Calculated properties

r2SCAN meta-GGA run on La₃AuZn₂ (space group P4/mmm) finished: energy above hull = 14 meV/atom, cohesive energy = 3.53 eV/atom, states at Fermi level = 0.80 per eV per atom, unenhanced Sommerfeld coefficient = 11.22 mJ/(mol K²), density = 7.75 g/cm³, formation energy with spin-orbit coupling = -0.512 eV/atom
DFT (PBEsol) run on Pb2SnS3 (space group P-3m1) finished: lowest optical phonon at the zone centre (negative if imaginary) = 48.19 cm⁻¹, mean linear thermal expansion coefficient at 300 K = 21.47 10⁻⁶/K, thermal expansion coefficient across the c axis at 300 K = 23.02 10⁻⁶/K, thermal expansion coefficient along the c axis at 300 K = 18.36 10⁻⁶/K, mean Grüneisen parameter at 300 K = 2.414, heat capacity at constant pressure at 300 K = 151.74 J/(mol K)
PBEsol+DMFT at 600 K with a fixed double counting, paramagnetic run on orthorhombic nickel monosilicide (space group Pnma), double counting: fixed, bands: pbesol, kelvin: 600 finished: paramagnet's gap by DMFT = 0.0 eV, mass enhancement by DMFT = 1.13, electronic heat capacity coefficient γ by DMFT, per formula unit = 1.2 mJ/(mol K²), paramagnet's largest lasting local moment along one axis by DMFT = 0.00 μB, largest instantaneous local moment along one axis by DMFT = 0.98 μB; vs experimental value: NiSi (Pnma): band gap 0 eV (metallic, no gap), Sommerfeld coefficient 1.73 mJ/(mol K²)
PBEsol+DMFT run on HfMn2AsP (space group P4/mmm) finished: electronic heat capacity coefficient γ = 12.470 mJ/(mol K²)
DFT (PBEsol) run on B1 strontium oxide (SrO) finished: mean linear thermal expansion coefficient at 300 K = 12.82 10⁻⁶/K, mean Grüneisen parameter at 300 K = 1.640, heat capacity at constant pressure at 300 K = 45.76 J/(mol K), entropy at 298.15 K = 54.84 J/(mol K); vs experimental value: linear thermal expansion coefficient 13.53 10⁻⁶/K (cubic, 298 to 1273 K), Grüneisen parameter 1.743 (rock salt, 298 K, thermodynamic, from expansion, bulk modulus and heat capacity), heat capacity 45 J/(mol K) (298.15 K, evaluated compilation), standard entropy 54.4 J/(mol K) (298 K)
r2SCAN meta-GGA run on MgP₂ (space group Pna2₁) finished: lowest optical phonon at the zone centre (negative if imaginary) = 68.71 cm⁻¹, mean linear thermal expansion coefficient at 300 K = 3.208 10⁻⁶/K, mean Grüneisen parameter at 300 K = 0.374, heat capacity at constant pressure at 300 K = 63.69 J/(mol K), entropy at 298.15 K = 71.28 J/(mol K)
r2SCAN meta-GGA run on FeCo₂Ir (space group Fm-3m) finished: energy above hull = 54 meV/atom, cohesive energy = 5.37 eV/atom, states at Fermi level = 0.82 per eV per atom, unenhanced Sommerfeld coefficient = 7.76 mJ/(mol K²), density = 12.27 g/cm³, formation energy with spin-orbit coupling = -0.065 eV/atom
self-consistent phonons (a learned potential corrected by r2SCAN, on DFT's structure as the potential relaxed it when warm) run on KNbS₂ (space group P2₁/m) finished: temperature from which it is stable by SCPH in a potential corrected to r2SCAN = 0.0 K, anharmonicity σ, without zero-point motion, at 300 K by SCPH in a potential corrected to r2SCAN = 0.20, static frequency of the softest mode that doubles the cell at 300 K by SCPH in a potential corrected to r2SCAN = 48 cm⁻¹, static frequency of the lowest optical mode at Γ at 300 K by SCPH in a potential corrected to r2SCAN = 83 cm⁻¹, lowest static frequency in the superlattice at 300 K by SCPH in a potential corrected to r2SCAN = 48 cm⁻¹, vibrational entropy at 300 K by SCPH in a potential corrected to r2SCAN = 113.6 J/(mol K)
r2SCAN meta-GGA run on Mg₆RhAg₅ (space group Immm) finished: energy above hull = 10 meV/atom, cohesive energy = 2.76 eV/atom, states at Fermi level = 0.31 per eV per atom, unenhanced Sommerfeld coefficient = 8.8 mJ/(mol K²), density = 6.26 g/cm³
PBEsol+DMFT run on MnNiZn₆ (space group I4/mmm), under 6 GPa finished: electronic heat capacity coefficient γ = 13.144 mJ/(mol K²)
PBEsol+DMFT run on NbIr₂ (space group P6/mmm) finished: electronic heat capacity coefficient γ = 8.382 mJ/(mol K²)
PBEsol+DMFT run on Mn8Si (space group I4/mmm) finished: electronic heat capacity coefficient γ = 51.489 mJ/(mol K²)
r2SCAN meta-GGA run on Ba2Mg4Zn3Ga (space group P-4m2) finished: energy above hull = 83 meV/atom, cohesive energy = 1.97 eV/atom, states at Fermi level = 0.56 per eV per atom, unenhanced Sommerfeld coefficient = 13.2 mJ/(mol K²), density = 4.02 g/cm³
r2SCAN meta-GGA run on ThCuSnH (space group P-3m1) finished: energy above hull = 0.0 meV/atom, cohesive energy = 4.41 eV/atom, states at Fermi level = 0.06 per eV per atom, unenhanced Sommerfeld coefficient = 0.56 mJ/(mol K²), density = 9.54 g/cm³, formation energy with spin-orbit coupling = -0.550 eV/atom
PBEsol+DMFT run on SnMoSe₄ (space group Cm) finished: electronic heat capacity coefficient γ = 6.906 mJ/(mol K²)
PBEsol+DMFT run on PdCu₄In (space group F-43m) finished: electronic heat capacity coefficient γ = 4.560 mJ/(mol K²)